HSE gives MgCd4Te5 in Imm2 a calculated electronic band gap of 1.83 eV.
HSE gives La1 Rh2 Sb1 Sn1 in P4/nmm a max. abs. magnetic moment per Rh atom (within atomic spheres) of 0.47 μB.
r²SCAN predicts that Hf1 La1 O6 Ta1 in P212121 has a crystal density of 8.19 g/cm^3 and a cohesive energy per atom of 7.53 eV per atom.
HSE predicts that Br3 Np1 in P63/m (+1.6% biaxial strain in the (0001) plane) has a V/N of 31.0 Å³ per atom. Experiment gives unstrained Br3 Np1 (P63/m) a volume of 29.73 Å³/atom (diffraction).
r2SCAN+rVV10 predicts that LiInP2Se6 in C2 has an effective mass of conduction electrons along a direction inclined 7° to the reciprocal lattice vector a* of 0.21 m0, an electron effective mass along b of 0.23 m0 and an electron effective mass along a direction 7° from [001] of 0.68 m0.
HSE gives K3 Se6 Tb2 Tm1 in C2/m (remark: 4f levels left out) a calculated minimum direct energy gap of 3.26 eV.
r2SCAN+rVV10 gives LaS(100) grown on Ba2ZnO3(001) (remark: this method failed a lab check: work of separation) a separation work of 0.838 J/m^2.
r2SCAN+rVV10 predicts that C13H14N2O in P-1 has a mean C Bader volume of 9.6 Å^3, a mean H Bader volume of 6.4 Å^3, a mean O Bader volume of 18.3 Å^3 and a mean N Bader volume of 13.2 Å^3.
AM05+SOC gives MgMnMo2O8 in P2 (1 + 1 superlattice) a largest atomic spin magnetic moment of 4.204 μB and a max. abs. orbital moment on a single atom of 0.004 μB.
r2SCAN+rVV10 gives La0.74Al0.2Zr0.06O1.53 glass (remark: a learned potential made the glass) a 300 K min. thermal conductivity (Cahill-Pohl) of 0.77 W/mK, a high-temperature limit of the Cahill-Pohl minimum thermal conductivity of 0.84 W/mK, a longitudinal acoustic velocity of 4.72 km s⁻¹ and a transverse sound velocity of 2.33 km s⁻¹.
r2SCAN+rVV10 predicts that Tl2HgGe2Cl6 in P-1 has a barycentre of the filled part of the Ge 4s band referenced to the valence band edge Ev of -6.08 eV, a Ge 4p orbital occupancy per atom of 1.8, a Cl 3p orbital occupancy per atom of 5.4 and a barycentre of the filled part of the Cl 3p band referenced to the valence band edge Ev of -2.92 eV.
r²SCAN predicts that Al2O3 in P61 has a shear modulus of 48 GPa and a Young's modulus of elasticity of 121 GPa. In the lab, Al2O3 (R-3c) shows a Young's modulus of 370 GPa (ceramic, 99.5% dense). In the lab, Al2O3 (phase not stated) shows a shear modulus of 153 GPa (ceramic).
r²SCAN gives ordered Zr0.25Ti0.75Si in Cm (remark: without LO-TO splitting) a top zone-centre optical mode of 468 cm-1.
r²SCAN predicts that Al9 Pt3 Y2 in C2/c (remark: metallic, and in good metals electrons carry most of the heat) has a Pugh ratio (K/G) of 1.53, a vl of 5.80 km s⁻¹, a transverse acoustic velocity of 3.43 km s⁻¹, an average sound velocity of 3.80 km s⁻¹, a Debye characteristic temperature of 442 K and a minimum lattice thermal conductivity of 1.1 W/mK.
r²SCAN gives Al1 Au1 O4 Si1 in R3c a B0 of 68 GPa.
r²SCAN gives Ga1 Mg3 Zn2 in P4/mmm an ε2^inter(0.5 eV) of 148, an ε2^inter(0.75 eV) of 74, an ε2^inter(1 eV) of 39, an ε2^inter(1.25 eV) of 20, an ε2^inter(1.5 eV) of 12 and an ε2^inter(2 eV) of 5.8.
HSE gives chalcopyrite ZnSnAs2 in I-42d a calculated electronic band gap of 0.68 eV. In the lab, it shows a band gap of 0.67 eV.
HSE predicts that LaSc2Ni in P4/mmm has an E_form of -0.19 eV per atom.
r2SCAN shifted to the HSE06 gap gives H6 Na3 Rh1 in Pnma a refractive index at 589 nm for light polarized along a of 1.87, a refractive index at 589 nm for light polarized along b of 1.86 and a RI at 589 nm (along c) of 1.84.
r²SCAN predicts that Ac2 H1 O6 Ru1 in P21/c has an Ac 6d orbital occupancy per atom of 1.0, a barycentre of the filled part of the Ac 6d band referenced to the valence band edge Ev of -3.03 eV, an Ac 5f orbital occupancy per atom of 0.4, a barycentre of the filled part of the Ac 5f band referenced to the valence band edge Ev of -2.48 eV, a Ru 4d orbital occupancy per atom of 5.5 and a barycentre of the filled part of the Ru 4d band referenced to the valence band edge Ev of -3.93 eV.
r2SCAN with spin–orbit coupling gives 6R-PbI2 in R-3m an undoped a-axis Seebeck coefficient at 900 K of -585 uV/K and an undoped c-axis Seebeck coefficient at 900 K of 1161 uV/K.
r²SCAN gives La7 Rh3 in P63mc a first moment of the normalized lanthanum partial phonon density of states of 77 cm-1 and a first moment of the normalized rhodium partial phonon density of states of 72 cm-1.
r²SCAN gives Al3 C3 Hf2 W4 in C2/c a C 2p orbital occupancy per atom of 3.2 and a normalized first moment of the occupied C 2p projected density of states about EF of -5.51 eV.
r²SCAN gives Cr1 Pt3 Rh12 in P4/mmm an E_form of -0.06 eV per atom.